1. scheelite-type lutetium vanadate, +1.6% uniaxial strain along [100]: r²SCAN lattice constant c 10.96 Å, density 7.011 g/cm³, mean distance to the nearest neighbour 1.827 Å, shortest distance from O to its first shell of neighbours 1.726 Å, longest distance from O to its first shell of neighbours 1.736 Å, mean transverse strain -0.548 %; vs experiment: LuVO4 (zircon-type, I41/amd): density 6.266 g/cm³ (single crystal, 296 K, X-ray density, single-crystal X-ray diffraction)
2. MgSn2WO6 (#146): GGA-PBEsol (remark: doubtful) lattice constant c 13.95 Å
3. WRu4Al3 (#139), -1.5% uniaxial strain along [100]: r²SCAN lattice constant c 12.09 Å, density 10.23 g/cm³, mean distance to the nearest neighbour 2.579 Å, shortest distance from W to its first shell of neighbours 2.591 Å, longest distance from W to its first shell of neighbours 2.623 Å, mean transverse strain 0.422 %
4. NiAs-type niobium(II) sulfide, +3% biaxial strain in the (10-10) plane: r²SCAN lattice constant c 6.827 Å, density 6.455 g/cm³, mean distance to the nearest neighbour 2.549 Å, shortest distance from Nb to its first shell of neighbours 2.549 Å, longest distance from Nb to its first shell of neighbours 2.564 Å, strain normal to the (10-10) plane -2.924 %; vs experiment: unstrained NbS (NiAs type, P63/mmc): a = 3.32, c = 6.46 Å
5. 2H-TaSe2 (P63/mmc), -2% uniaxial strain along [11-20]: r2SCAN+D3(BJ) lattice constant c 13.00 Å, density 8.529 g/cm³, mean distance to the nearest neighbour 2.580 Å, shortest distance from Se to its first shell of neighbours 2.580 Å, longest distance from Se to its first shell of neighbours 2.598 Å, mean transverse strain 0.412 %; vs experiment: unstrained TaSe2 (2H, P63/mmc): a = 3.434, c = 12.692 Å, density 8.669 g/cm³
6. Bi2Ge3O9 (#176), -3.6% biaxial strain in the (11-20) plane: r2SCAN+D3(BJ) lattice constant c 9.498 Å, density 6.605 g/cm³, mean distance to the nearest neighbour 1.787 Å, shortest distance from O to its first shell of neighbours 1.717 Å, longest distance from O to its first shell of neighbours 1.796 Å, strain normal to the (11-20) plane 2.162 %; vs experiment: unstrained Bi2Ge3O9 (P63/m): a = 7.006, c = 9.786 Å (diffraction)
7. Cd3Hg2Se5 (I-4m2), +1% uniaxial strain along [100]: r²SCAN lattice constant c 30.45 Å, density 6.444 g/cm³, mean distance to the nearest neighbour 2.664 Å, shortest distance from Hg to its first shell of neighbours 2.676 Å, longest distance from Hg to its first shell of neighbours 2.680 Å, mean transverse strain -0.370 %
8. Ta3Pd2 (#139), -1.5% biaxial strain in the (100) plane: r²SCAN lattice constant c 15.25 Å, density 15.11 g/cm³, mean distance to the nearest neighbour 2.745 Å, shortest distance from Pd to its first shell of neighbours 2.717 Å, longest distance from Pd to its first shell of neighbours 3.362 Å, strain normal to the (100) plane 2.237 %
9. NaCuC2 (P4/mmm), +0.5% uniaxial strain along [100]: r²SCAN lattice constant c 4.913 Å, density 2.683 g/cm³, mean distance to the nearest neighbour 1.759 Å, shortest distance from C to its first shell of neighbours 1.244 Å, longest distance from C to its first shell of neighbours 1.244 Å, mean transverse strain -0.080 %; vs experiment: unstrained NaCuC2 (P4/mmm): c = 4.96 Å (X-ray powder diffraction)
10. Y3ScO6 (#148), -2% uniaxial strain along [11-20]: r²SCAN lattice constant c 11.06 Å, density 4.836 g/cm³, mean distance to the nearest neighbour 2.147 Å, shortest distance from Sc to its first shell of neighbours 2.094 Å, longest distance from Sc to its first shell of neighbours 2.149 Å, mean transverse strain 0.642 %
11. Na2PtI6 (#148), +3% uniaxial strain along [11-20]: r2SCAN+D3(BJ) lattice constant c 18.86 Å, density 5.241 g/cm³, mean distance to the nearest neighbour 2.805 Å, shortest distance from Na to its first shell of neighbours 3.164 Å, longest distance from Na to its first shell of neighbours 3.250 Å, mean transverse strain -0.915 %